Calculations on Q-phase sodium metaniobate with r2SCAN yield a field gradient Vzz (Nb) of 2.90 ×10²¹ V/m², a field gradient's asymmetry (Nb) of 0.74, a quadrupole coupling size (Nb) of 22.4 MHz and a highest NQR line (Nb) of 3.57 MHz. Experimentally, NaNbO3 (Pmc21) has a field gradient asymmetry of 0.7 (for Nb, give or take 0.1, by nuclear magnetic resonance) and a quadrupole coupling of 20.3 MHz (for Nb, for ⁹³Nb, by nuclear magnetic resonance).

Calculations on MnAu$_4$Zn$_5$ (space group #123) with r2SCAN yield a formation energy of -0.20 eV/atom.

With r2SCAN, we obtain for SrCu2F8 (space group I-4) a calculated least direct gap of 1.89 eV.

Calculations on SrAuZnGe$_2$ (space group #119) with r2SCAN yield an absorption of a small sphere in water (400 to 700 nm) of 12 μm²/μm³ and an absorption of a small sphere in water (700 to 1350 nm) of 8.8 μm²/μm³.

Calculations on a N$_{O}$ center in K$_3$Cd$_2$SbO$_6$ (space group #12) (site 4i at 0.27 0 0.69) with r2SCAN with HSE06 band edges yield a transition level above valence band (+1/0) of 1.16 eV, a transition level below conduction band (+1/0) of 2.17 eV, a transition level above valence band (0/-1) of 2.10 eV and a transition level below conduction band (0/-1) of 1.22 eV.

Calculations on Sc$_3$Hf$_3$NbN$_8$ (space group #166) with r2SCAN yield a resistivity times mean free path along worst axis of 18.4 ×10⁻¹⁶ Ω m².

With r2SCAN+rVV10 shifted to the HSE06 gap, we obtain for C11H13N3O3 (space group P21) a refractive index at 589 nm (nearly perpendicular to the bc plane) of 1.58, a refractive index at 589 nm (along b) of 1.93 and a refractive index at 589 nm (at 7° from c) of 2.00.

With r2SCAN, we obtain for Pt2ZnAl2 (space group P4/mbm) a mean Bader basin volume (Pt) of 25.7 Å³, a mean Bader basin volume (Zn) of 14.1 Å³ and a mean Bader basin volume (Al) of 5.4 Å³.

Calculations on OsC$_6$N$_4$H$_8$Cl$_4$ (space group #2) with r2SCAN+rVV10 shifted to the HSE06 gap yield a calculated onset above band gap of 0.08 eV, an onset of direct absorption at 10 per μm of 2.44 eV, a direct absorption at 589 nm of 0.00 per μm and an efficiency of an ideal solar cell 0.5 μm thick by direct absorption of 14.1 %.

With r2SCAN, we obtain for CuNbF$_6$ (space group #163) a hole mass (in the ab plane) of 12 m_e and a hole mass (along c) of 5.8 m_e.

Calculations on Sc$_3$Ag$_2$Ga (space group #123) with r2SCAN yield a colour CIELAB (L*) of 74, a colour CIELAB (a*) of 3, a colour CIELAB (b*) of 5 and a colour CIELAB (C*) of 6.

Calculations on Sm$_3$GaO$_6$ (space group #36) (at 300 K) with r2SCAN yield a frequency below which heat is carried in 100 nm grains (50%) of 64 cm-1 and a frequency below which heat is carried in 100 nm grains (90%) of 183 cm-1.

Calculations on a N$_{Te}$ center in AgIn$_3$P$_2$Te$_2$ (space group #115) (in the growth that favours it most) with r2SCAN+rVV10 with HSE06 band edges (remark: further charges may be stable) yield a formation energy with Fermi level in mid gap of 2.90 eV.

Calculations on rhombohedral S (space group R-3) (at 1.5 GPa) with r2SCAN yield a calculated band gap of 2.25 eV. Experiment gives S (Fddd) at ambient pressure a band gap of 2.65 eV (298 K).

With r2SCAN, we obtain for anti-CdI2-type dititanium monoxide a superconducting temperature at other mu star (0.10) of 0.00 K and a superconducting temperature at other mu star (0.16) of 0.00 K.

Calculations on In$_5$Ga$_3$Se$_7$S (space group #156) with PBEsol+D3(BJ) yield a calculated smallest direct gap of 0.496 eV.